## La2O2Te [I4/mmm], Ca on La's site
a hydrogen-like model (on r2SCAN's band mass) results
remark: a hydrogen-like estimate
defect's acceptor level, above the valence-band top: 0.02 eV
defect's deepest level, from the nearer band edge: 0.02 eV

## Ba4In2N [I41/amd]
r2SCAN results
quadrupole coupling size (N): 0.400 MHz
highest NQR line (N): 0.300 MHz

## YPd3Ga4 [P4/mmm]
r2SCAN results
states at the Fermi level per eV per atom of its element (Y 4d): 0.76
states at the Fermi level per eV per atom of its element (Pd 4d): 0.23
states at the Fermi level per eV per atom of its element (Ga 4s): 0.071
states at the Fermi level per eV per atom of its element (Ga 4p): 0.40

## O6Te2Ti [No. 14]
r2SCAN results
energy above hull: 25 meV/atom
cohesive energy: 4.73 eV/atom
density: 4.80 g/cm³
formation energy with spin-orbit coupling: -1.795 eV/atom

## ordered Hf0.5Ti0.5CoGe2 [No. 99]
MACE-MPA-0 (machine-learned potential) results
elastic constant C44: 64.03 GPa
Poisson's ratio (Hill average): 0.279
longitudinal speed of sound in a polycrystal: 5.042 km/s
transverse speed of sound in a polycrystal: 2.793 km/s
elastic Debye temperature: 372.9 K

## AlCuS4Zn2 [No. 121]
phonons at Γ and the response to a field (r2SCAN) results
static permittivity, as AMSET was given it: 8.3
polar phonon's effective energy: 43 meV

## Tm2O3 [Ia-3]
r2SCAN results
rms displacement along one axis at 298 K (Tm): 0.059 Å
rms displacement along one axis at 298 K (O): 0.071 Å

## Ag(111) grown on TiSi2(010) (Fddd)
r2SCAN+rVV10 results
work of separation: 2.27 J/m²
shortest distance across: 2.51 Å
contact potential: 0.0494 eV

## ordered Cd0.2Zn0.8Te0.8S0.2 [No. 44], S vacancy
DD-RSH-CAM results
transition level above valence band (+2/0): 0.63 eV
transition level below conduction band (+2/0): 1.80 eV
transition level above valence band (0/-1): 1.89 eV
transition level below conduction band (0/-1): 0.54 eV
transition level above valence band (-1/-2): 2.01 eV
transition level below conduction band (-1/-2): 0.42 eV

## Ca6IrTe2 [No. 189]
r2SCAN+rVV10 results
plasma frequency: 1.50 eV
rms Fermi velocity: 3.18 ×10⁵ m/s
resistivity times mean free path: 76.6 ×10⁻¹⁶ Ω m²
lowest plasma frequency: 0.98 eV
highest plasma frequency: 2.19 eV
resistivity times mean free path along best axis: 42.4 ×10⁻¹⁶ Ω m²

## AgBO4Zn2 [No. 121]
r2SCAN results
remark: signs depend on the cell's orientation
piezoelectric stress coefficient (e14): -0.49 C/m²
piezoelectric stress coefficient (e36): -0.37 C/m²

## Ba2CaAl2P4 [C2/m], Ca vacancy
HSE06 results
remark: further charges may be stable
transition level above valence band (+2/0): 0.49 eV
transition level below conduction band (+2/0): 0.53 eV
transition level above valence band (0/-2): 0.70 eV
transition level below conduction band (0/-2): 0.31 eV

## AsSYZn [No. 156]
HSE06+D3 results
theoretical band gap: 1.6 eV

## InLa5S8 [No. 82], at 300 K
r2SCAN results
frequency below which heat is carried in 100 nm grains (50%): 39 cm-1
frequency below which heat is carried in 100 nm grains (90%): 124 cm-1

## Fe3GeTe2 [No. 194]
r2SCAN+rVV10 results
magnetic moment: 1.2 μB per atom
lab value: saturation moment per atom = 0.7391 μB (2 K, vibrating-sample magnetometry)

## CaBi4O9 [P2/c]
HSE06 results
theoretical band gap: 2.2 eV